At the DFT-r2SCAN level, monoclinic Pd2Fe2Ti3As4 (space group Pm, No. 6) shows an average volume per atom of 16 Å³ per atom. At the r2SCAN+D3(BJ)-ATM level, tetragonal PdTa2 (space group P4/nmm, No. 129) shows an average volume per atom of 17 Å³ per atom. According to r2SCAN+U, orthorhombic Cr2YTmO8 (space group F222, No. 22) has an average volume per atom of 13 Å³ per atom. At the DFT-r2SCAN level, Sn5Ge (space group P42/n) shows an average volume per atom of 34 Å³ per atom. According to DFT-r2SCAN, Sc3ZrCo8 (space group R3m) has an average volume per atom of 14 Å³ per atom. According to DFT-r2SCAN, cubic Pt4LaCa (space group F-43m, No. 216) has an average volume per atom of 19 Å³ per atom. At the DFT-r2SCAN level, tetragonal Ga2Cu2PdIrTi2 (space group P-4m2, No. 115) shows an average volume per atom of 14 Å³ per atom. According to vdW-DF2, TiBiO3 (space group R-3c) has an average volume per atom of 13 Å³ per atom. According to rVV10, CHBr3 (space group P63) (at 3 GPa) has an average volume per atom of 20 Å³ per atom. At the DFT-r2SCAN level, monoclinic AgMgCa (space group C2/m, No. 12) shows an average volume per atom of 25 Å³ per atom. At the DFT-r2SCAN level, cubic WTbBaNaO6 (space group F-43m, No. 216) shows an average volume per atom of 14 Å³ per atom. According to DFT-r2SCAN, orthorhombic SnZnCu2S4 (space group Fmm2, No. 42) has an average volume per atom of 20 Å³ per atom. As measured, SnZnCu2S4 (I-4) has a volume of 20.02 Å³/atom (293 K, diffraction).